Crystal & Symmetry & Case & measured & Theory & Remark & Result \\
\hline
CdPtSr & Pnma, no. 62 & - & - & PBE & - & crystal density 8.79 g cm⁻³; ΔE vs. competing phases -25 meV per atom; crystal binding energy relative to isolated atoms 3.31 eV atom⁻¹; DOS at the Fermi level 0.35 per eV per atom \\
B2 MgAg & Pm-3m & at 2.5 GPa & MgAg (Pm-3m) at ambient pressure: volume = 16.85 Å³/atom (diffraction) & EAM (force field) & - & atomic volume 19.1 A^3/atom \\
ordered Hf0.5Ti0.5 & P4/mmm, no. 123 & - & - & LAK & - & DOS near E_F (about ±0.4 eV) 1.444 states/eV per atom; enthalpy of mixing ΔH_mix with respect to pure Fm-3m hafnium and Fm-3m titanium 32.97 meV per atom \\
As2Mg6O21V4 & C2/m, no. 12 & - & - & r²SCAN & without LO-TO splitting & highest-frequency Γ mode without LO–TO splitting 1032 cm-1 \\
Au6CuPd2Sc & Cmmm, no. 65 & - & - & r²SCAN & - & K_0 150 GPa \\
B2GaInN4 & I-4, no. 82 & - & - & PW91 & - & directionally averaged hole effective mass (harmonic mean) 1.108 m0 \\
Hg2MgSr & P4/mmm, no. 123 & - & - & r²SCAN & - & magnetization M 0.00 μ_B/atom \\
Bi3IrS6 & R3, no. 146 & - & - & vdW-DF3-opt2 & - & crystal density 6.97 g cm⁻³; ΔE vs. competing phases 123 meV per atom \\
AgP4Tc & C2/m, no. 12 & - & - & HSE06 & - & calculated band gap E_g 0.45 eV \\
AgBa & Pnma, no. 62 & - & - & r²SCAN & - & magnetization M 0.00 μ_B/atom \\
cubic perovskite F3HgRb & Pm-3m, no. 221 & - & volume = 17.86 Å³/atom (diffraction) & PBE0 & - & atomic volume 19.0 A^3/atom \\
Cr2CCl2 & P-3m1 & - & - & r2SCAN+rVV10 & - & calculated smallest direct band-gap energy E_g,dir 1.46 eV \\
Ca4Cl5Sb & C2/m, no. 12 & - & - & r2SCAN+rVV10 with independent particles and HSE06's gap, where absorption reaches 1 per μm & by direct transitions alone, 0.04 eV above the indirect gap & E(α = 1 μm⁻¹) 1.89 eV \\
Sr3V2O8 & R-3m & - & - & r²SCAN & - & crystal density 4.48 g cm⁻³; ΔE vs. competing phases -101 meV per atom; crystal binding energy relative to isolated atoms 6.01 eV atom⁻¹ \\
zinc-blende ZnSe & F-43m, no. 216 & at 1 GPa & ZnSe (F-43m) at ambient pressure: band gap = 2.8 eV (bulk) & PBEsol+SOC & - & calculated smallest valence-to-conduction band gap at the same k-point 1.162 eV \\
BiSbSeTe2 & P2/m, no. 10 & freestanding sheet, 1 layer & - & optB88-vdW & - & CBM effective mass 0.10 m0 \\
Cs2Hg & Fm-3m & - & - & PBE & - & crystal density 3.68 g cm⁻³; ΔE vs. competing phases 10 meV per atom; crystal binding energy relative to isolated atoms 0.69 eV atom⁻¹; DOS at the Fermi level 0.23 per eV per atom \\
GeS (germanium(II) sulfide) & Cmcm, no. 63 & - & - & r2SCAN+D4 & - & magnetization M 0.00 μ_B/atom \\
L12 TiPd3 & Pm-3m & +0.8% uniaxial strain along [001] & - & r²SCAN & - & ρ × λ parallel to the c axis 30.82 10⁻¹⁶ Ω m²; strain-induced change in total energy 0.485 meV per atom; stress along the uniaxial loading direction (positive for tension) 1.383 GPa \\
antifluorite potassium monoxide & Fm-3m, no. 225 & - & a = 6.449 Å (antifluorite), density = 2.3 g/cm³ (298 K) & PBEsol & - & lattice parameter along the a axis 6.347 angstrom; crystal density 2.447 g cm⁻³; nearest-neighbor distance averaged over all atoms 2.748 angstrom; average nearest-neighbor distance around K (CN = 4) 2.748 angstrom \\
CsGaSi2O6 & C2221 & - & - & r²SCAN & - & magnetization M 0.00 μ_B/atom \\
TaNbSi & P3m1 & - & - & PET-OMAD-S (machine-learned potential) & - & elastic stiffness c44 86.82 GPa; ν_H 0.353; polycrystalline P-wave velocity 4.968 km s⁻¹; polycrystalline transverse sound velocity 2.367 km s⁻¹; Debye temperature derived from elastic moduli 306.7 K \\
KAsSeS & Cm & - & - & r²SCAN & - & crystal density 3.21 g cm⁻³; ΔE vs. competing phases 33 meV per atom; crystal binding energy relative to isolated atoms 3.02 eV atom⁻¹ \\
wurtzite BP & P63mc & -1% biaxial strain in the (0001) plane & unstrained BP (zinc blende, F-43m): highest zone-centre phonon = 794 cm⁻¹ (300 K, Raman scattering) & PBEsol & without LO-TO splitting & highest-frequency Γ mode without LO–TO splitting 827 cm-1 \\